First-principles data

P4/nmm BaZrN2(001) on P-42m AgIn5Se8(001) / r²SCAN+rVV10 / W_sep 0.730 J m⁻² / shortest interfacial contact distance 2.12 Å / interface dipole potential -2.21 eV
Mg4SnGe11Se24 (space group P312, trigonal) / r²SCAN+rVV10 / shear modulus of elasticity 19 GPa / elastic modulus 49 GPa
NbSi (space group Amm2) / PBEsol / formation energy -0.43 eV atom⁻¹
Na2CaP4O12 (space group P4/nbm, tetragonal) / PBE0 (remark: without LO-TO splitting) / ω_max(Γ) 1291 cm^-1
hexagonal praseodymium sesquioxide, electrons as charge carriers / HSE06 / 600 K Seebeck coefficient when doped to 1e+18 carriers per cubic centimeter -621 μV/K / 600 K Seebeck coefficient when doped to 1e+19 carriers per cubic centimeter -424 μV/K / 600 K Seebeck coefficient when doped to 1e+20 carriers per cubic centimeter -236 μV/K / 600 K Seebeck coefficient when doped to 1e+21 carriers per cubic centimeter -112 μV/K
CeAu2In (space group Fm-3m, cubic) / r2SCAN / total magnetic moment per atom 0.25 μ_B/atom
Ho2Be2SiO7 (space group P-421m), at 300 K / r2SCAN / frequency ω at which the normalized cumulative κ_L reaches 50% 54 cm^-1 / frequency ω at which the normalized cumulative κ_L reaches 90% 183 cm^-1
KEu4F10 (space group I4/m) / r2SCAN / formation energy -4.05 eV atom⁻¹
LaPd3(100) [Pm-3m] deposited on SrZn2P2(0001) [P-3m1] / r²SCAN+rVV10 / shortest interfacial contact distance 2.39 Å / interface dipole potential 0.31 eV
nickelaustinite CaNi(AsO4)(OH) / r²SCAN+U / calculated E_gap 3.13 eV
AgCuSc2Se4 (space group I-42m, tetragonal) / HSE06 / average volume per atom 26.1 Å3/atom
lanthanum nickel manganite (La2NiMnO6) (space group C2/m, monoclinic) / r²SCAN+U / N_V (300 K) 3e+19 cm⁻³ / splitting between the top valence band and the next same-spin band 0.00 eV / E_VBM − E_VBM(opposite spin) 0.63 eV
Ge5Te6 (space group C2/m, monoclinic) / r²SCAN+rVV10 / stiffness coefficient c46 3.2 GPa
MgV3O9 (space group C2/c) / r²SCAN shifted to the HSE06 gap / index of refraction at 589 nm for light polarized 53° from the c-axis 0.33 / refractive index along the b axis at 589 nm 1.60 / refractive index at 589 nm for light polarized at 15° to a 1.84
Zr2N2Se (space group P-3m1, trigonal) / r2SCAN / electric field gradient V_zz at Zr 3.28 ×10²¹ V/m² / EFG asymmetry parameter η at the Zr site 0.00 / magnitude of e²qQ/h at the Zr site 14.0 MHz / highest NQR transition frequency for Zr 4.19 MHz / electric field gradient V_zz at N -0.78 ×10²¹ V/m² / EFG asymmetry parameter η at the N site 0.00
V6C2N (space group P-31m, trigonal) / r2SCAN (remark: metallic, and in good metals electrons carry most of the heat) / B/G ratio 1.86 / longitudinal sound velocity v_L 8.85 km s⁻¹ / shear wave velocity 4.95 km s⁻¹ / average speed of sound 5.51 km s⁻¹ / Debye characteristic temperature 747 K / minimum lattice contribution to the thermal conductivity 2.2 W/mK
P63mc CdS(11-20) on I4/mmm Ca4P2O(001) / r²SCAN+rVV10 with HSE06 band edges / VBM of the film relative to the substrate -1.00 eV / CBM of the film relative to the substrate -0.84 eV
KNbO3/Ba0.5Pb0.5Sn0.25Ti0.75O3 grown on PbTiO3(001) / a dielectric-dependent hybrid + spin-orbit coupling (remark: this method failed a lab check: barrier for electrons) / CBM of the second layer relative to the first layer 0.467 eV
Cr8Rh (space group I4/mmm, tetragonal) / r2SCAN / D_calc 7.25 g/cc / signed distance to the hull of all other phases (positive above) 54 meV per atom / cohesive energy 3.68 eV atom⁻¹ / density of states at the Fermi level 0.64 per eV per atom
Ba7AgSb2O2 (space group I4/mmm, tetragonal) / r²SCAN+rVV10 (remark: metallic, and in good metals electrons carry most of the heat) / B/G ratio 1.93 / longitudinal sound velocity v_L 3.39 km s⁻¹ / shear wave velocity 1.88 km s⁻¹ / average speed of sound 2.09 km s⁻¹ / Debye characteristic temperature 192 K / minimum lattice contribution to the thermal conductivity 0.38 W/mK
ReTeS (space group F-43m, cubic), evaluated at temperature T = 300 K / r2SCAN / lattice thermal conductivity 13 W/mK / isotopically pure lattice thermal conductivity 13 W/mK / lattice thermal conductivity including grain-boundary scattering (100 nm grains) 5.6 W/mK / lattice thermal diffusivity 7.4 mm²/s / C_V/V 1.72 MJ/(m³ K) / heat-capacity-weighted anharmonic linewidth (% of frequency) 0.28
L21 Ni2TaGa(1 0 0), terminated by a half-occupied layer of Ni, with TaGa beneath / r2SCAN / γ_surf 2.67 J m⁻²
BaCuScTe2Se (space group Cmcm, orthorhombic), tellurium on the selenium site (TeSe), under the most favorable growth conditions for the defect / r²SCAN+rVV10 with HSE06 band edges / defect formation energy at the valence band maximum (q = 0) 0.02 eV
HfCoZnAl (space group F-43m, cubic) / r2SCAN / free-carrier plasma frequency 1.67 eV / r.m.s. Fermi speed 3.01 ×10⁵ m/s / λ × ρ_0 59.5 ×10⁻¹⁶ Ω m²
GeSi7 (space group P-4m2, tetragonal), (001)-plane biaxial strain: +3% / Tersoff (force field) / E_strain 15.61 meV per atom / mean in-plane stress σ_∥ (positive = tensile) 4.011 GPa
C11H8Cl2N2OS (space group P-1, triclinic) / r²SCAN + spin-orbit coupling / E_g (r2SCAN+SOC) 3.67 eV
Ce2IrIn8 (space group P4/mmm, tetragonal) / r2SCAN / calculated E_gap with SO coupling 0.00 eV; vs experimental value: band gap 0 eV (a metal, no gap)
Li2CoW2O8 (space group P-1, triclinic), evaluated at temperature T = 600 K / r²SCAN+U / frequency ω at which the normalized cumulative κ_L reaches 50% 67 cm^-1 / frequency ω at which the normalized cumulative κ_L reaches 90% 353 cm^-1
Cs3Sr(AsO4)2 (space group C2/m) / r2SCAN / E above hull 55 meV per atom / cohesive energy 4.23 eV atom⁻¹ / D_calc 4.61 g/cc
CsAl3(Se2O5)3(SeO3)2 (space group P-62c, hexagonal) / r2SCAN / ⟨q_Bader⟩(Cs) 0.93 e / ⟨q_Bader⟩(Al) 2.61 e / ⟨q_Bader⟩(Se) 2.10 e / ⟨q_Bader⟩(O) -1.22 e
WAlGe (space group P3212) / r2SCAN / real part of the dielectric function at 633 nm 16 / absorptive part ε_2 of the complex permittivity for 633 nm light 16
MgInSnBi(1 1 0) (space group P4mm, tetragonal), film 7.3 angstroms in thickness / PET-MAD-S 1.6 (machine-learned potential) / γ_surf 0.38 J m⁻²